tetragonal Y2ScAl3 (space group P4/mmm, No. 123) by r2SCAN meta-GGA -> E_above_hull 41 meV per atom, E_coh 4.29 eV/atom, DOS at EF 0.40 per eV per atom, γ_band 5.70 mJ/(mol K²), mass per unit volume 3.83 g/cm³
amorphous Ge32Sb26Te28Se14 (at.%) by r2SCAN+rVV10 (remark: a learned potential made the glass) -> vibrational entropy (300 K) 5.40 k_B per atom, zero-point energy 21.7 meV per atom
full-Heusler LiRhGa2 by r2SCAN meta-GGA -> E_above_hull 0.0 meV per atom, E_coh 3.75 eV/atom, DOS at EF 0.34 per eV per atom, γ_band 3.24 mJ/(mol K²), mass per unit volume 7.64 g/cm³; vs lab value: Sommerfeld coefficient 4.72 mJ/(mol K²)
trigonal TiNb3Sn2B2 (space group P3m1, No. 156) by r2SCAN meta-GGA -> E_above_hull 49 meV per atom, E_coh 5.87 eV/atom, DOS at EF 0.48 per eV per atom, γ_band 8.96 mJ/(mol K²), mass per unit volume 7.48 g/cm³, formation energy with SOC -0.511 eV/atom
Pt4CuSb3 (space group P63/mmc) by PET-MAD, harmonic, on a structure that the potential relaxed and DFT didn't -> MLIP ratio of the top to the bottom of the first phonon gap (1 if gapless) 1, zero-point energy from a machine-learned potential 21.7 meV per atom, vibrational entropy at 298 K by a learned potential 336.0 J/(mol K)
rhombohedral Sr2La3Co4FeO15 (space group R3m, No. 160) by r2SCAN+U -> E_above_hull 22 meV per atom, DOS at EF 0.08 per eV per atom, γ_band 4.8 mJ/(mol K²), mass per unit volume 6.60 g/cm³
PtSc4Se2S (space group P2/m) by r2SCAN meta-GGA -> E_above_hull 74 meV per atom, E_coh 5.45 eV/atom, DOS at EF 0.56 per eV per atom, γ_band 10.56 mJ/(mol K²), mass per unit volume 5.87 g/cm³, formation energy with SOC -1.724 eV/atom
rhombohedral PaSc3Ru3 (space group R3m, No. 160) by r2SCAN meta-GGA -> E_above_hull 0.0 meV per atom, E_coh 5.95 eV/atom, DOS at EF 0.41 per eV per atom, γ_band 6.72 mJ/(mol K²), mass per unit volume 8.32 g/cm³, formation energy with SOC -0.619 eV/atom
hexagonal CaNi2Ga (space group P63/mmc, No. 194) by r2SCAN meta-GGA -> E_above_hull 6 meV per atom, E_coh 3.93 eV/atom, DOS at EF 0.59 per eV per atom, γ_band 5.60 mJ/(mol K²), mass per unit volume 5.31 g/cm³
rhombohedral La2PdPt (space group R-3m, No. 166) by r2SCAN meta-GGA -> E_above_hull 51 meV per atom, E_coh 5.43 eV/atom, DOS at EF 0.56 per eV per atom, γ_band 5.28 mJ/(mol K²), mass per unit volume 8.83 g/cm³, formation energy with SOC -0.988 eV/atom
orthorhombic Lu2Mo3Si4 (space group Pnma, No. 62) by r2SCAN meta-GGA -> E_above_hull 0.0 meV per atom, E_coh 5.63 eV/atom, DOS at EF 0.24 per eV per atom, γ_band 5.13 mJ/(mol K²), mass per unit volume 8.56 g/cm³
Ca3GaP3 (space group Cmce) by r2SCAN meta-GGA -> phonon entropy at 50 K 15.4 J/(mol K), phonon entropy at 100 K 60.9 J/(mol K), phonon entropy at 200 K 147.0 J/(mol K), phonon entropy at 298 K 208.6 J/(mol K), phonon entropy at 600 K 324.8 J/(mol K), phonon entropy at 1000 K 413.0 J/(mol K)
tetragonal TiNbRhAu (space group P4mm, No. 99) by r2SCAN meta-GGA -> E_above_hull 92 meV per atom, E_coh 5.44 eV/atom, DOS at EF 1.02 per eV per atom, γ_band 9.60 mJ/(mol K²), mass per unit volume 11.34 g/cm³, formation energy with SOC -0.460 eV/atom
CaMgNi2In4 (space group Amm2) by r2SCAN meta-GGA -> E_above_hull 51 meV per atom, E_coh 3.15 eV/atom, DOS at EF 0.39 per eV per atom, γ_band 7.44 mJ/(mol K²), mass per unit volume 6.60 g/cm³
tetragonal Hf3Zr2Si4 (space group P41212, No. 92) by r2SCAN, quasi-harmonic to first order, at constant pressure, with the electrons' part, if any -> r2SCAN isobaric heat capacity at 300 K 207.0 J/(mol K)
orthorhombic Mg3Rh3In2 (space group Pmmm, No. 47) by r2SCAN meta-GGA -> E_above_hull 52 meV per atom, E_coh 3.75 eV/atom, DOS at EF 0.30 per eV per atom, γ_band 5.76 mJ/(mol K²), mass per unit volume 7.59 g/cm³